* Nb4TiC5 (space group R-3m): DFT (PBEsol) calculated Eg 0.0 eV
* TiIr2 (space group #141), on the lattice of TiCo2: DFT (LDA) calculated Eg 0.0 eV
* LiV6O13 (space group #12): hybrid DFT (HSE06) calculated Eg 0.6 eV
* SrMgAu2Sn2 (space group #164), on the lattice of SrMgAu2Ga2: hybrid DFT (HSE06) calculated Eg 0.0 eV
* Sr2CdSi (space group #38): HSEsol calculated Eg 0.0 eV
* Ba3MgTaNbO9 (space group #156): hybrid DFT (HSE06) calculated Eg 4.5 eV
* LaAuS2 (space group #7): hybrid DFT (HSE06) (remark: doubtful) calculated Eg 2.6 eV
* Cd2ZnS2Te (space group #156), +0.75% uniaxial strain along [1-100]: DFT (LDA) calculated Eg 0.0 eV
* β-trisilicon tetranitride, +3.38% shear strain between [0001] and [11-20]: GFN1-xTB (tight binding) calculated Eg 4.9 eV [experimental value: unstrained Si3N4 (amorphous): band gap = 5.0 eV (298 K)]
* BaAu2SiS3Se (space group #1): DFT (PBEsol) calculated Eg 0.7 eV
* Rb2NiSb2, (100) film, about 7 Å thick (on the ordered crystal's own axes), with P for the outermost Sb: hybrid DFT (HSE06) calculated Eg 1.5 eV
* NbSb3O8 (space group Pc): hybrid DFT (HSE06) calculated Eg 3.1 eV
* Ba2BiSbO6 (space group R-3): vdW-DF calculated Eg 1.5 eV
* K3NaSe2 (space group P-4m2), on the lattice of K3NaTe2: MGGAC calculated Eg 2.6 eV
* SrYAl4 (space group #216), +0.5% biaxial strain in the (110) plane: HSE12s+SOC calculated Eg 0.0 eV
* SnGeS3 (space group P21/c), on the r2SCAN+rVV10 structure: G₀W₀@HSE06 calculated Eg 2.7 eV [experimental value: band gap = 2.23 eV]
* C23H12F3NO6S4 (space group #2): r2SCAN+D3(BJ) calculated Eg 1.1 eV
* RbInAl2Br8 (space group #148): hybrid DFT (HSE06) calculated Eg 4.4 eV
* Cs5O2 (space group #15): hybrid DFT (HSE06) calculated Eg 0.0 eV
* Ba2YInTe5 (space group #36): BEEF-vdW calculated Eg 0.8 eV [experimental value: band gap = 1.36 eV (powder, diffuse reflectance)]
* Ge3SnSe2Te2 (space group #123): DFT (PBEsol) calculated Eg 0.0 eV
* 15R-zinc(II) sulfide: M05 calculated Eg 4.4 eV [experimental value: ZnS (zinc blende, F-43m): band gap = 3.7 eV]
* tellurium(VI) oxide (space group #62): hybrid DFT (HSE06) calculated Eg 2.9 eV [experimental value: TeO3 (VF3-type rhombohedral (phase I, beta-TeO3), R-3c): band gap = 3.25 eV (powder)]
* TiW2O8 (space group #164): G0W0 with spin-orbit coupling calculated Eg 4.3 eV
* ZnInAl3As4Se (space group #160): hybrid DFT (HSE06) calculated Eg 1.7 eV
* NdMnB4 (space group #55): DFT (r2SCAN) (remark: 4f levels left out) calculated Eg 0.0 eV
* Ti3IrGa2 (space group #123): DFT (r2SCAN) calculated Eg 0.0 eV
* Sr3MoO6 (space group #148): hybrid DFT (HSE06) calculated Eg 4.0 eV
* ThHTeI (space group #160): r2SCAN+rVV10 calculated Eg 2.1 eV
* Fr2CsH3 (space group #139), on the lattice of Fr2RbH3: DFT (PBEsol) calculated Eg 1.7 eV
* Cu3AsS4 (space group #215): SCAN calculated Eg 0.0 eV [experimental value: Cu3AsS4 (phase not stated): band gap = 1.24 eV (298 K)]
* hexagonal triberyllium dinitride, +3% biaxial strain in the (0001) plane, other dimensions held: PBEsol+D3(BJ) calculated Eg 4.4 eV [experimental value: Be3N2 (Ia-3): band gap = 3.8 eV (film, ellipsometry)]